DFT results

DFT-PBE gives Sm3Pd2Sn3 (space group Cmcm) an E_form of -0.87 eV/atom.
DFT-r2SCAN gives HfWC (hafnium tungsten carbide) (space group P3m1) an E_form of -0.49 eV/atom.
DFT-r2SCAN predicts that Sn2SbP (space group P4/nmm) (without spin polarization) has an E_form of 0.07 eV/atom.
DFT-r2SCAN predicts that Au2BeGaPb intermetallic (space group P4/nmm) has an E_form of -0.05 eV/atom.
rev-vdW-DF2 gives CaZnAsI (space group P-3m1) an E_form of -1.04 eV/atom.
r2SCAN+U gives NaFe2F6 (sodium iron fluoride) (space group P2) an E_form of -2.67 eV/atom.
r2SCAN+rVV10 gives NaGaGeSe4 (space group I-4) an E_form of -0.70 eV/atom.
PET-OMat-S (machine-learned potential) gives rock salt SnS an E_form of -0.42 eV/atom. In experiments on SnS (Pnma), the formation enthalpy is -0.52 eV/atom (298 K).
DFT-r2SCAN predicts that ScRh3Ir2 intermetallic (space group R-3m) has an E_form of -0.47 eV/atom.
DFT-r2SCAN gives CaTi2Al20 (space group Fd-3m) an E_form of -0.20 eV/atom.
DFT-r2SCAN predicts that SmCuS2 (samarium copper sulfide) (space group P21/c) has an E_form of -1.62 eV/atom.
PET-OMAD-S (machine-learned potential) predicts that B2 YMg (space group Pm-3m) has an E_form of -0.10 eV/atom. Experimentally, it has a formation enthalpy of -25.2 kJ/mol, or -0.1306 eV/atom (powder).
HSEsol predicts that KAu3Te2 (space group P-3m1) has an E_form of -0.36 eV/atom.
DFT-r2SCAN predicts that Pu3PbB (space group Pm-3m) has an E_form of -0.29 eV/atom.
DFT-r2SCAN predicts that BiNbO4 (bismuth niobium oxide) (space group I41/a) has an E_form of -2.28 eV/atom.
DFT-r2SCAN predicts that LiSrIBr2 (space group P63/mmc) has an E_form of -1.97 eV/atom.
AM05 predicts that AuCu2In (space group P-3m1) has an E_form of 0.17 eV/atom.
DFT-r2SCAN predicts that Ba3In2N4 (space group Pnna) has an E_form of -0.47 eV/atom.
LAK gives NbHfP (niobium hafnium phosphide) (space group Pnma) (remark: doubtful: it includes the strain energy of another functional's geometry) an E_form of -0.85 eV/atom.
DFT-r2SCAN predicts that CsBi2F7 (space group Pmmn) has an E_form of -2.70 eV/atom.
DFT-r2SCAN predicts that otavite (CdCO3) (remark: doubtful: it includes the strain energy of another functional's geometry) has an E_form of -1.52 eV/atom. Measurements on it find a formation enthalpy of -750.6 kJ/mol, or -1.556 eV/atom (otavite, 298 K).
r2SCAN+D4 predicts that LiBiTe2 (lithium bismuth telluride) (space group Pmn21) has an E_form of -0.49 eV/atom.
r2SCAN+rVV10 gives LiMgN (space group R-3m) an E_form of -0.78 eV/atom.
r2SCAN+rVV10 gives AcTe (actinium telluride) (space group Fm-3m) an E_form of -1.77 eV/atom.